HSE06 run on F4 K1 Mo1 (P-1) finished: theoretical E_g^dir = 3.64 eV
r2SCAN+U run on alpha-FeSO4 finished: magnetization M = 0.00 μB/atom
r²SCAN run on Cd4OS3 (Pmn21) (remark: signs depend on the cell's orientation) finished: Pockels coefficient r33 = 0.82 pm/V, Pockels coefficient r51 = -0.55 pm/V, Pockels coefficient r23 = -0.49 pm/V, Pockels coefficient r42 = -0.49 pm/V, Pockels coefficient r13 = -0.47 pm/V
r2SCANh run on tetragonal Na3PS4 (P-421c) finished: theoretical band gap = 3.37 eV [experimental value: band gap = 4.05 eV (powder, UV-vis diffuse reflectance)]
r²SCAN run on Ni2 Rh3 Y1 (P6/mmm) finished: volume-normalised absorption cross-section of a small spherical particle in water over 400–700 nm = 12 μm²/μm³, volume-normalised absorption cross-section of a small spherical particle in water over 700–1350 nm = 3.3 μm²/μm³
r²SCAN run on Au2 Ba1 La1 (P21/m) finished: ρλ product along the least favorable axis = 25.9 ×10⁻¹⁶ Ω m²
r²SCAN run on Bi1 Br1 O2 Sr1 (P21/m), (010)-oriented surface, 10.6 Å film finished: surface electron affinity χ = 1.90 eV
r2SCAN+rVV10 shifted to the HSE06 gap run on Se2 V1 (R3m) finished: ordinary refractive index at 589 nm = 3.96, index of refraction along c at a wavelength of 589 nm = 4.08
r2SCAN with spin–orbit coupling run on Al2(SO4)(OH)3Cl·6H2O (C2/c), holes (remark: The holes are so heavy that they may hop rather than move in bands, which the calculation assumes) finished: maximum power factor per unit relaxation time (PF/τ) at 300 K = 3.3 ×10¹⁰ W/(m K² s), maximum power factor per unit relaxation time (PF/τ) at 600 K = 3.1 ×10¹⁰ W/(m K² s), maximum power factor per unit relaxation time (PF/τ) at 900 K = 2.8 ×10¹⁰ W/(m K² s)
r²SCAN run on Ca1 Na2 O4 Pb1 (P2/m) finished: formation energy from the elements = -1.90 eV/atom
vdW-DF2 run on Au4 Ca1 Mg1 Y2 (R-3m), Ti dopant on a Ca site, 1 in 4 (remark: doubtful: it includes the strain energy of another functional's geometry) finished: ΔE_sub = 1.64 eV
HSE06 run on Lu1 O6 V2 (P-1), (100)-oriented surface, top layer O, then O and V, from the bulk band edges finished: E_vac − E_VBM = 7.66 eV
PET-OMAD-S (machine-learned potential) run on In2 Nb5 Ti1 (I4/mmm) finished: atomic volume = 18.2 Å3/atom
r²SCAN run on Al9 Rh2 (P21/c) finished: bare intraband plasma frequency ħω_p = 3.50 eV, lowest unscreened intraband plasma energy over electric-field directions = 2.71 eV, lowest-energy plasmon = 17.80 eV, solar absorptivity of the opaque material = 39 %, visible light transmittance of a 10 nm film = 14 %, width of the hyperbolic region = 0.00 eV
r²SCAN run on N2 O1 Sr1 W1 (Pca21) finished: static relative permittivity = 38.2
HSE06 run on C6H12Li2O12S2 (P-1) finished: theoretical band gap = 4.30 eV
r²SCAN run on AgGaTe2 (I-42d) finished: formation energy from the elements = -0.34 eV/atom [experimental value: formation enthalpy = -140.2 kJ/mol]
r2SCAN+rVV10 run on Cr1 H5 Rb2 (P4/mmm), Ni dopant on a Cr site, 1 in 4 (remark: not the ground state) finished: total spin moment per cell = 10 Bohr magnetons, maximum local spin moment = 2.498 Bohr magnetons
r2SCAN+rVV10 run on Cl6 Rb3 Y1 (R-3) (remark: doubtful) finished: hole eff. mass (directional harmonic avg.) = 4.877 m0
HSE06 with spin–orbit coupling run on vacancy-ordered double perovskite Rb2PtI6, electron transport finished: thermopower at 300 K for a doping level of 1e+18 cm⁻³ = -447 uV/K, thermopower at 300 K for a doping level of 1e+19 cm⁻³ = -254 uV/K, thermopower at 300 K for a doping level of 1e+20 cm⁻³ = -94 uV/K, thermopower at 300 K for a doping level of 1e+21 cm⁻³ = -22 uV/K
HSE06 run on Au2 K2 Se4 U1 (C2/m) finished: theoretical band gap = 1.21 eV
r²SCAN run on Fe1 Ge4 Mg1 (I4/mcm) finished: fractional change in magnetic moment per fractional change in volume = 7.22, inverse volume compressibility = 59.7 GPa
r²SCAN run on Ag3 Au1 Ca2 (Cm) finished: Fermi-level DOS projected onto Ca 3d orbitals (per eV per Ca atom) = 0.32, Fermi-level DOS projected onto Ag 4d orbitals (per eV per Ag atom) = 0.026, Fermi-level DOS projected onto Au 5d orbitals (per eV per Au atom) = 0.041
r²SCAN run on Th6Mn23-type Zr6Fe23 finished: compression modulus = 148 GPa